Computed values

CrSrNaO4 in P2_1/m by r2SCAN + SOC -> spin magnetisation 0.11 T
nickel tungsten oxide (NiWO4) in P2_1/c, (0 0 1) surface, 7.5 Å thick film by DFT-HSE06 (remark: doubtful: the cell's symmetry or starting geometry may have kept it from a lower structure) -> calculated band gap 3.22 eV [experiment: NiWO4 (P2/c): optical gap 3.0 eV (from a Tauc plot that assumes an indirect gap, at room temperature, by optical absorption, on a platelet of compacted powder)]
vysotskite (palladium monosulfide) by vdW-DF3-opt1 -> calculated gap between filled and empty levels 0.000 eV
PuCuAsO in P4/nmm by DFT-r2SCAN -> net moment 1.08 μB per atom
La2Te2S in Cmc21, electrons by HSE06 + SOC -> Seebeck coefficient at 300 K (doping 1e+18 per cm³) -414 μV/K, Seebeck coefficient at 300 K (doping 1e+19 per cm³) -222 μV/K, Seebeck coefficient at 300 K (doping 1e+20 per cm³) -77 μV/K, Seebeck coefficient at 300 K (doping 1e+21 per cm³) -10 μV/K
Li2BaMgP2O8 in P-3, free holes by r2SCAN + SOC -> highest power factor over relaxation time (300 K) 19 ×10¹⁰ W/(m K² s), highest power factor over relaxation time (600 K) 25 ×10¹⁰ W/(m K² s), highest power factor over relaxation time (900 K) 24 ×10¹⁰ W/(m K² s)
Mg2La–AlGaN2 (000-1) interface by r2SCAN with HSE06 band edges (remark: this method failed its lab check) -> electron barrier 2.22 eV, hole barrier 1.97 eV
CuO2Br, (11-20)-oriented film, approximately 9 Å thick, indexed in the ordered unit cell, with Ni on the outermost Cu sites by BLYP -> calculated band gap 0.00 eV
ZrRhPdAl in F-43m by DFT-r2SCAN -> states at the Fermi level per eV per atom of its element (Zr 4d) 0.68, states at the Fermi level per eV per atom of its element (Rh 4d) 0.75, states at the Fermi level per eV per atom of its element (Pd 4d) 0.38, states at the Fermi level per eV per atom of its element (Al 3p) 0.51
Zr3Sr2O8 in C2/m, at p = 4 GPa by DFT-r2SCAN -> volume 14.9 Å³ per atom
GeSiC in Imm2, +1.5% uniaxial strain parallel to [100] by DFT-PBEsol -> lowest optical phonon at the zone centre (negative if imaginary) 119.1 cm⁻¹
Cu5La in F-43m by DFT-PBEsol -> volume 14.8 Å³ per atom
NiNd2O4 in I4/mmm by DFT-HSE06 (remark: 4f moments left out) -> sizes of the largest moments within atomic spheres (Ni) 1.61 μB [experiment: NiNd2O4 (P42/ncm): ordered moment 1.59 μB (for Ni, at 1.5 K)]
ZnRu4Nb3 in R-3m by DFT-PBEsol -> bulk modulus 250 GPa
Zn3YN3 in P6_3/mmc, hydrogen interstitial (H_i), in the growth regime where the defect forms most readily by r2SCAN with HSE06 band edges -> formation energy with Fermi level at valence band top (charge +1) -0.06 eV, formation energy with Fermi level at valence band top (charge 0) 1.78 eV, formation energy with Fermi level at valence band top (charge -1) 3.98 eV
ordered In0.2Ga0.8P in R3m, +1% uniaxial strain parallel to [0001] by optB88-vdW -> calculated smallest direct gap 0.935 eV
LiUO3Cl in Imma by r2SCAN+D4 -> volume 18.4 Å³ per atom
ZrScAgS4 in Imma by r2SCAN shifted to the HSE06 gap -> refractive index at 589 nm (along a) 3.15, refractive index at 589 nm (along b) 3.09, refractive index at 589 nm (along c) 3.14
iron monosulfide (FeS) in Cmme by r2SCAN+rVV10 -> electrons per atom (filled shells, Fe 3d) 6.5, band centre from the valence band top (filled shells, Fe 3d) -3.08 eV, electrons per atom (filled shells, S 3p) 4.7, band centre from the valence band top (filled shells, S 3p) -4.30 eV
Al4Cu3PdY2 in P-4m2 by DFT-r2SCAN -> states at the Fermi level per eV per atom of its element (Y 4d) 0.88, states at the Fermi level per eV per atom of its element (Pd 4d) 0.24, states at the Fermi level per eV per atom of its element (Cu 3d) 0.10, states at the Fermi level per eV per atom of its element (Al 3p) 0.46
L21 InFeCo2 by PBEsol+DMFT -> largest lasting moment of a d shell in the paramagnet 2.677 μB, largest instantaneous moment of a d shell 2.853 μB
La(CN2)F in Cmcm, N vacancy by r2SCAN with HSE06 band edges -> zero phonon line (hole capture at charge 0) 3.31 eV, relaxation energy (hole capture at charge 0) 0.98 eV, mean phonon energy (hole capture at charge 0) 117 meV, classical barrier to nonradiative capture (hole capture at charge 0) 1.38 eV, emission peak if radiative (hole capture at charge 0) 2.33 eV, emission width at 300 K (hole capture at charge 0) 0.81 eV
VIr3–AlGaSb2 (001) interface by DFT-r2SCAN -> interface energy 0.37 J/m²
Cu3Ni in P4/mmm by DFT-r2SCAN -> resistivity times mean free path along worst axis 8.57 ×10⁻¹⁶ Ω m²
Ba2TaN3 in C2/c by DFT-r2SCAN -> energy of formation -1.32 eV per atom
HfCa6S8 in Fm-3m by MACE-MPA-0 (machine-learned potential) -> volume 24.4 Å³ per atom
GeTa2O6 in Cc by DFT-r2SCAN -> bulk over shear modulus 1.71, longitudinal sound speed 5.33 km/s, transverse sound speed 3.06 km/s, mean sound speed 3.40 km/s, Debye temperature 434 K, minimum lattice thermal conductivity 1.2 W/(m K)
magnesium indium selenide (MgIn2Se4) in I422, at p = 4 GPa by DFT-HSE06 -> calculated smallest direct gap 0.704 eV, median energy of the optical transitions 4.717 eV
Cd2Si2As3P in C2 by an optimally tuned hybrid (PBE-based, with a spin-orbit correction) -> calculated excess of the least direct gap over the band gap, by the optimally tuned hybrid 0.00 eV
C15H9Cl2NO3 in P-1 by DFT-HSE06 -> calculated band gap 2.71 eV
Hf2ON2 in P1, niobium-on-hafnium substitution (Nb_Hf), Wyckoff site 1a, x = 0.51, y = 0.0, z = 0.49 by r2SCAN with HSE06 band edges -> emission width at 300 K (hole capture at charge 0) 0.51 eV
GaPd3Mn in C2/c by DFT-r2SCAN -> bulk modulus 155 GPa